{"compound": "MnP-type FeP", "space_group": "Pnma", "method": "r²SCAN", "largest atomic magnetic moment [Bohr magnetons]": 1.17, "magnetic polarization J [T]": 0.00, "abs((N_↑ − N_↓)/(N_↑ + N_↓)) at E_F [%]": 0.0, "energy advantage of parallel spin alignment over the best alternative arrangement [meV per magnetic atom]": -74, "lab value": "ordered moment 0.4 μB (orthorhombic MnP-type, for Fe, neutron powder diffraction)"}
{"compound": "BeCdSSe", "space_group": "P3m1, trigonal", "method": "PBEsol", "remark": "doubtful", "mean electronic dielectric constant ε_∞": 6.771, "mean long-wavelength refractive index": 2.602}
{"compound": "ScPdAs", "space_group": "P-62m", "method": "r²SCAN", "bulk modulus B [GPa]": 129}
{"compound": "Y2Th2FeC3", "space_group": "Immm, orthorhombic", "method": "r²SCAN", "net magnetization [μB per atom]": 0.00}
{"compound": "delta′-NbN", "system": "+1% equibiaxial strain in (0001)", "method": "r²SCAN", "density of electronic states g(E) within roughly 0.2 eV on either side of the Fermi level [states/eV per atom]": 0.186, "⟨v_F⟩ [10⁵ m/s]": 4.610, "Drude plasma energy ħω_p averaged over directions [eV]": 3.196, "Drude plasma frequency for light polarized in the basal plane [eV]": 2.987, "unscreened plasma frequency along c [eV]": 3.577, "mean ρ_0 × λ over crystal directions [10⁻¹⁶ Ω m²]": 23.78, "lab value": "NbN (Fm-3m): plasma energy 7.17 eV (film, 295 K, Drude-Lorentz fit to published optical spectra), plasma energy 8.89 eV (film, Drude-Lorentz fit to a published dielectric function), plasma energy 9.15 eV (film, Drude-Lorentz fit to a published dielectric function)"}
{"compound": "BaS", "space_group": "Cmcm, orthorhombic", "method": "r²SCAN", "formation energy [eV atom⁻¹]": -2.29, "lab value": "BaS (Fm-3m): formation enthalpy -460 kJ/mol (298 K)"}
{"compound": "OsBe3B", "space_group": "Cm, monoclinic", "method": "PBE", "crystallographic density D_x [g/cm3]": 8.19, "decomposition energy ΔE_d (compound minus competing phases) [meV atom⁻¹]": 237, "cohesive energy (E_coh) [eV atom⁻¹]": 5.18, "density of states at the Fermi level [per eV per atom]": 0.29}
{"compound": "Tl8V2O9", "space_group": "R-3m, rhombohedral", "method": "r²SCAN", "V/N [Å³ per atom]": 22.5}
{"compound": "ThTi2O6", "space_group": "C2/m, monoclinic", "method": "HSE06", "calculated band-gap energy [eV]": 4.72}
{"compound": "NaPtIn2", "space_group": "Fm-3m, cubic", "system": "wavelength: 633, thickness: 10", "method": "PBE", "smallest principal plasma frequency ħω_p [eV]": 6.06, "energy of the lowest plasmon mode [eV]": 11.29, "reflectance at 633 nm [%]": 70, "plasmonic figure of merit −ε′/ε″ at 633 nm": 0.52, "L*": 89, "color coordinate a*": -6}
{"compound": "HfZrCAs", "space_group": "P4/mmm, tetragonal", "method": "PBEsol", "bulk modulus B [GPa]": 170}
{"compound": "WTiN", "space_group": "R3m, rhombohedral", "system": "lattice fixed to that of WMoN", "method": "PBEsol", "resistivity ρ at 300 K [μΩ·cm]": 41.0}
{"compound": "BaMn3S4", "space_group": "P2, monoclinic", "method": "r²SCAN", "formation energy [eV atom⁻¹]": -1.41}
{"compound": "alpha-Ta2C", "space_group": "P-3m1", "system": "-1.2% biaxial strain in the (0001) plane", "method": "PET-MAD-S 1.6 (machine-learned potential)", "V/N [Å³ per atom]": 13.6, "lab value": "unstrained Ta2C (P-3m1): volume 13.77 Å³/atom (293 K, diffraction)"}
{"compound": "Mn2FeNbO6", "space_group": "R3, rhombohedral", "method": "r2SCAN+U", "crystallographic density D_x [g/cm3]": 5.27}
{"compound": "RbInAl2Te4", "space_group": "I422", "method": "r2SCAN, of the electrons alone", "n_max − n_min": 0.108, "refraction index": 2.846}
{"compound": "Ac2O2Te", "space_group": "I4/mmm, tetragonal", "method": "r²SCAN", "formation energy [eV atom⁻¹]": -3.29}
{"compound": "Hf2TiC3", "space_group": "P-3m1, trigonal", "method": "r²SCAN", "C33 [GPa]": 489.1, "C44 [GPa]": 191.4, "Drude plasma energy ħω_p averaged over directions [eV]": 3.722, "Drude plasma frequency for light polarized in the basal plane [eV]": 3.696, "unscreened plasma frequency along c [eV]": 3.774, "mean ρ_0 × λ over crystal directions [10⁻¹⁶ Ω m²]": 25.99}
{"compound": "GdCuSi", "space_group": "P-6m2", "method": "r²SCAN", "V/N [Å³ per atom]": 19.2}
{"compound": "ZrRuNb2N4", "space_group": "P-6m2, hexagonal", "method": "PET-OMAD-S (machine-learned potential)", "formation energy [eV atom⁻¹]": -0.88}
{"compound": "RuAsTe", "space_group": "P21/c", "method": "r²SCAN", "decomposition energy ΔE_d (compound minus competing phases) [meV atom⁻¹]": -50}
{"compound": "YAg2", "space_group": "I4/mmm, tetragonal", "system": "lattice fixed to that of ScAg2", "method": "PBEsol", "lowest optical phonon frequency at Γ (imaginary shown as negative) [cm-1]": 149.0}
{"compound": "NaBaP", "space_group": "P-62m, hexagonal", "method": "r²SCAN", "electronic contribution to the dielectric constant from r2SCAN": 7.31}
{"compound": "Eu3(PO4)2", "space_group": "R-3m, rhombohedral", "method": "HSE06", "calculated band-gap energy [eV]": 3.18}
{"compound": "RbPS3", "space_group": "C2221, orthorhombic", "method": "HSEsol", "formation energy [eV atom⁻¹]": -0.76}
{"compound": "MgIn2Se4", "space_group": "R-3m, rhombohedral", "system": "2D form, 2 monolayers", "method": "vdW-DF-cx", "cleaving energy [J/m2]": 0.29}
{"compound": "Tl2CdGeTe4", "space_group": "I-42m, tetragonal", "method": "r2SCAN+rVV10", "lowest zone-centre optical mode frequency [cm-1]": 27, "maximum zone-center phonon frequency with LO-TO splitting [cm-1]": 225}
{"compound": "BaOs2O6", "space_group": "Fd-3m, cubic", "method": "a learned potential, on a structure that the potential relaxed and DFT didn't", "equilibrium volume V_0 from ML force field relaxation only (no DFT relaxation) [Å³ per atom]": 13.90, "MLFF formation energy E_form of the MLFF-optimised structure without DFT re-optimisation [eV atom⁻¹]": -1.509, "energy relative to competing phases from a machine-learning potential, on a geometry optimized with the potential but not with DFT [meV atom⁻¹]": 106}
{"compound": "Mg2SnZn9O12", "space_group": "P31m, trigonal", "method": "MACE-MPA-0 (machine-learned potential)", "bulk modulus B [GPa]": 113}
{"compound": "CsSnVO4", "space_group": "P-3m1, trigonal", "method": "r2SCAN+rVV10", "crystallographic density D_x [g/cm3]": 3.93, "cohesive energy (E_coh) [eV atom⁻¹]": 5.16}
{"compound": "VHSe2", "space_group": "P63/mmc, hexagonal", "system": "NSP calculation", "method": "r2SCAN+rVV10", "formation energy [eV atom⁻¹]": -0.62}
{"compound": "Na3As-type Li3P", "system": "+1.5% equibiaxial strain in (11-20)", "method": "HSE06", "calculated band-gap energy [eV]": 1.30}